{"formula": "P2Ru2Th", "sg": "Pnma", "xc": "r²SCAN", "mass density [g cm⁻³]": 10.03, "formation energy with respect to competing phases [meV/atom]": -32, "energy of cohesion [eV atom⁻¹]": 6.20}
{"formula": "C8H6Cl2HgN4", "sg": "P2/c", "xc": "r²SCAN+rVV10", "stiffness matrix element C46 [GPa]": -1.8}
{"formula": "cubic silver tungstate", "xc": "HSE06+D3", "remark": "D3 may have made this false", "volume per atom [Å³/atom]": 14}
{"formula": "Al3FeTi2", "sg": "P63/mmc", "xc": "r²SCAN", "stiffness matrix element C11 [GPa]": 255, "stiffness matrix element C12 [GPa]": 64.1, "stiffness matrix element C13 [GPa]": 57.7, "stiffness matrix element C33 [GPa]": 262, "stiffness matrix element C44 [GPa]": 101}
{"formula": "Cu13Ga2", "sg": "P-1", "xc": "r²SCAN", "distance between nearest copper atoms [angstrom]": 2.51, "minimum Cu–Ga interatomic distance [angstrom]": 2.52}
{"formula": "PtSb2Zr6 (20-21)", "sg": "P-62m", "xc": "r²SCAN", "specific surface energy [J/m²]": 1.7}
{"formula": "O24P6Ta3W", "sg": "R3", "xc": "r²SCAN+U", "shear modulus [GPa]": 41.2, "E [GPa]": 102, "Poisson ratio": 0.23, "mass density [g cm⁻³]": 4.43, "K [GPa]": 62.1, "elastic anisotropy index Aᵁ": 1.5}
{"formula": "BaCdO2", "sg": "Pnma", "xc": "r²SCAN", "position of the strongest Raman peak [cm-1]": 205, "percentage of the total Raman spectral area in the strongest line": 21, "differential Raman cross section per unit volume of the strongest line [×10⁻⁹ per cm per sr]": 110, "combined scattering efficiency of all Raman-active modes [×10⁻⁹ per cm per sr]": 530, "average electronic permittivity ε_el": 4.65}
{"formula": "AcSe3Si", "sg": "P21/c", "xc": "r²SCAN+D4", "shear modulus [GPa]": 21, "E [GPa]": 54}
{"formula": "tetragonal lead bismuth niobate", "xc": "DD-r²SCANH with spin-orbit coupling", "E_g^dir − E_g (DD-r2SCANH) [eV]": 1.18}
{"formula": "Co2Cu2H5Ni6", "sg": "P-3m1", "xc": "GGA-PBEsol", "enthalpy of formation [eV atom⁻¹]": -0.1}
{"formula": "Cl4Cs2I2Re", "sg": "I4/mmm", "xc": "r²SCAN+rVV10", "largest spin magnetic moment in an atom-centered sphere [Bohr magnetons]": 1.82}
{"formula": "Zr4NbC5", "sg": "C2/m", "xc": "r²SCAN", "volume per atom [Å³/atom]": 13}
{"formula": "NaO6RhSr3", "sg": "R-3c", "xc": "r²SCAN", "mean on-site force constant Φ_ii of Na [N/m]": 78, "mean on-site force constant Φ_ii of Sr [N/m]": 113, "mean on-site force constant Φ_ii of Rh [N/m]": 559, "mean on-site force constant Φ_ii of O [N/m]": 143}
{"formula": "Sc3FeCo2", "sg": "P4/mmm", "xc": "r²SCAN + SOC", "orbital moment per Co atom (M ∥ c) [Bohr magnetons]": 0.040, "orbital moment μ_L of Co for spins parallel to the a axis [Bohr magnetons]": 0.042}
{"formula": "Ga2PSb", "sg": "I-42d", "case": "carbon at the antimony position, at the chemical potential limit most favorable to the defect", "xc": "r²SCAN with HSE06 band edges", "E_form at the VBM (q = 0) [eV]": 2.69, "E_form at the VBM (q = -1) [eV]": 2.72}
{"formula": "Ca2OP2Sr2", "sg": "I4/mmm", "case": "at a temperature of 300 K", "xc": "r²SCAN", "phononic part of the thermal conductivity for heat flow along the crystallographic a axis [W m⁻¹ K⁻¹]": 4.4, "lattice thermal conductivity along the b axis [W m⁻¹ K⁻¹]": 4.4, "lattice thermal conductivity along the c axis [W m⁻¹ K⁻¹]": 3.6}
{"formula": "Ag3PS4", "sg": "Pmn21", "xc": "HSE", "calculated lowest direct bandgap [eV]": 2.25, "calculated band gap including spin-orbit coupling [eV]": 2.25, "expt.": "band gap 2.43 eV (powder, diffuse reflectance), optical gap 2.43 eV (at room temperature, by diffuse reflectance)"}
{"formula": "As4Cl4SSe3", "sg": "Cm", "xc": "rVV10", "conduction-band effective mass [mₑ]": 0.30}
{"formula": "La6PdAg", "sg": "I4/mmm", "xc": "r²SCAN", "reflectance at a wavelength of 450 nm [%]": 61, "reflectance at a wavelength of 550 nm [%]": 60, "reflectance at a wavelength of 633 nm [%]": 61, "reflectance at a wavelength of 650 nm [%]": 62}
{"formula": "Ba4F10K", "sg": "I4/m", "xc": "HSE", "calculated energy gap for one spin direction [eV]": 8.98}
{"formula": "AM-2 (K2TiSi3O9·H2O)", "xc": "r²SCAN", "conduction-band effective mass [mₑ]": 15.00}
{"formula": "C8FeO8Os", "sg": "C2/m", "xc": "HSE06+BSE", "lowest optically allowed excitonic transition energy [eV]": 2.153}
{"formula": "4H-silicon carbide", "case": "carbon vacancy neighboring vanadium at the silicon position", "xc": "HSE", "remark": "shallow levels aren't counted", "highest stable charge state [e]": 2, "lowest charge at which the defect is stable [e]": -2}